First-principles data

At the DFT-r2SCAN level, Cs2SnF6 [P-3m1] shows a pressure derivative of the highest mode frequency of 5.8 cm-1/GPa, a Grüneisen parameter of the highest-frequency mode of 0.26, a minimum mode Grüneisen parameter for frequencies at or above 50 cm-1 of -0.26 and a bulk modulus B of 25 GPa. According to DFT-r2SCAN, Fe5Si3 [P63/mcm] (remark: In frozen waves, with the same functional and other k-points, the mode nearest to the one at 12i cm⁻¹ lies at 99, so that frequency is doubtful) has a pressure derivative of the highest mode frequency of 4.7 cm-1/GPa, a Grüneisen parameter of the highest-frequency mode of 1.80, a minimum mode Grüneisen parameter for frequencies at or above 50 cm-1 of 1.1 and a bulk modulus B of 182 GPa. Experiment gives it a bulk modulus of 172 GPa (Synchrotron XRD to 96 GPa). According to DFT-r2SCAN, Zn3N2 (trizinc dinitride) [Ia-3, No. 206] has a pressure derivative of the highest mode frequency of 5.5 cm-1/GPa, a Grüneisen parameter of the highest-frequency mode of 1.49, a minimum mode Grüneisen parameter for frequencies at or above 50 cm-1 of 0.3 and a bulk modulus B of 152 GPa. According to DFT-r2SCAN, Ag3 Pt1 [Pm-3m, No. 221] has a pressure derivative of the highest mode frequency of 3.4 cm-1/GPa, a Grüneisen parameter of the highest-frequency mode of 2.65, a minimum mode Grüneisen parameter for frequencies at or above 50 cm-1 of 2.4 and a bulk modulus B of 136 GPa. According to DFT-r2SCAN, H2 K1 O3 P1 S1 [Cm, No. 8] has a pressure derivative of the highest mode frequency of -73.0 cm-1/GPa, a Grüneisen parameter of the highest-frequency mode of -0.67, a minimum mode Grüneisen parameter for frequencies at or above 50 cm-1 of -0.89 and a bulk modulus B of 25 GPa. According to DFT-r2SCAN, Al4 O12 Sb2 Sr1 [I4/m, No. 87] has a pressure derivative of the highest mode frequency of 6.5 cm-1/GPa, a Grüneisen parameter of the highest-frequency mode of 1.20, a minimum mode Grüneisen parameter for frequencies at or above 50 cm-1 of -0.7 and a bulk modulus B of 156 GPa. At the DFT-r2SCAN level, B2 Ca1 O6 Sn1 [R-3, No. 148] shows a pressure derivative of the highest mode frequency of 5.2 cm-1/GPa, a Grüneisen parameter of the highest-frequency mode of 0.51, a minimum mode Grüneisen parameter for frequencies at or above 50 cm-1 of -0.28 and a bulk modulus B of 122 GPa. At the DFT-r2SCAN level, Cu4 Ge2 Zr3 [P-62m, No. 189] shows a pressure derivative of the highest mode frequency of 3.1 cm-1/GPa, a Grüneisen parameter of the highest-frequency mode of 1.72, a minimum mode Grüneisen parameter for frequencies at or above 50 cm-1 of 1.4 and a bulk modulus B of 145 GPa. According to DFT-r2SCAN, Ba2 Cu1 F6 [Cmce, No. 64] has a pressure derivative of the highest mode frequency of 3.8 cm-1/GPa, a Grüneisen parameter of the highest-frequency mode of 0.44, a minimum mode Grüneisen parameter for frequencies at or above 50 cm-1 of -0.3 and a bulk modulus B of 60 GPa. According to DFT-r2SCAN, Ba1 P2 Pd2 [P4/mmm, No. 123] has a pressure derivative of the highest mode frequency of -1.3 cm-1/GPa, a Grüneisen parameter of the highest-frequency mode of -0.24, a minimum mode Grüneisen parameter for frequencies at or above 50 cm-1 of -0.24 and a bulk modulus B of 66 GPa.